Calculated properties

When zinc titanium nitride (ZnTiN2) in P3m1, no. 156 is calculated with the RPA on the volume (on PBEsol's orbitals), the RPA equilibrium volume is 10.71 Å^3/atom.
When potassium hexafluoropalladate(IV) (K2PdF6) in P-3m1, no. 164 is calculated with HSE06, the computed min. direct gap is 4.39 eV.
We ran r2SCAN on calcium carbide (CaC2) in I4/mmm, no. 139 ((100) in-plane biaxial strain of +0.8%) and found that its computed minimum direct band gap is 2.734 eV.
When CaLa2GeCl4 in R-3m is calculated with r²SCAN+rVV10 with independent particles and G0W0's gap, at 1064 nm, the double refraction at 1064 nm (if that is longer than the direct-gap wavelength) is 0.612 and the n at 1064 nm (for ħω < direct Eg) is 3.02.
We ran r²SCANh on RbLaF4 in P4/mmm, no. 123 and found that its mean atomic volume is 18.2 Å^3/atom. When RbLaF4 (Pnma) is measured, the volume is 16.84 Å³/atom (295 K, diffraction).
When MoCo2Al in P4/mmm, no. 123 is calculated with r2SCAN, the elastic stiffness c13 is 160.3 GPa, the elastic stiffness c33 is 370.2 GPa, the elastic stiffness c44 is 185.2 GPa, the intraband plasma frequency ωp (isotropic average) is 4.884 eV, the in-plane Drude plasma frequency is 5.091 eV and the ωp ∥ c is 4.440 eV.
When 3C-SiC in F-43m (+1% uniaxial strain along [110]) is calculated with LDA, the hole conductivity effective mass (directional harmonic mean) is 0.515 m0, the strain-induced change in total energy is 1.498 meV/atom and the axial stress under uniaxial loading (tensile positive) is 4.733 GPa. In experiments on unstrained SiC (3C, F-43m), the hole mass is 0.45 m_e.
We ran LAK on Na3PS2Se2 in P21, no. 4 and found that its hole conductivity effective mass (directional harmonic mean) is 0.907 m0.
We ran r2SCAN on Ba3RhO5 in Immm, no. 71 and found that its formation energy per atom is -2.28 eV per atom.
We ran PET-OMat-S+D3(BJ) (machine-learned potential) on a sheet of hexagonal gallium(II) sulfide (1 layer thick) and found that its cleavage energy Ecl is 0.29 J/m2.
When AgNbMoO6 in P21, no. 4 is calculated with HSE06, the computed min. direct gap is 3.59 eV.
We ran mBJ on half-Heusler ZrPdSn and found that its computed difference between the lowest direct gap and the fundamental band gap in mBJ is 0.53 eV.
When RbAgHgTe2 in Cccm, no. 66 is calculated with HSEsol, the formation energy per atom is -0.54 eV per atom.
When CsRbPa2Se6 in P21/m, no. 11 is calculated with HSE06, the computed min. direct gap is 2.35 eV.
We ran r²SCAN+rVV10 on Ge2C8F7 in P1, no. 1 (spin-unpolarized) and found that its density is 3.15 g/cc, its cohesive energy Ec is 5.71 eV per atom and its density of states at the Fermi level is 0.331 per eV per atom.
When Ba6CdSn3Nb2O18 in I4mm, no. 107 is calculated with r2SCAN, the formation energy per atom is -2.70 eV per atom.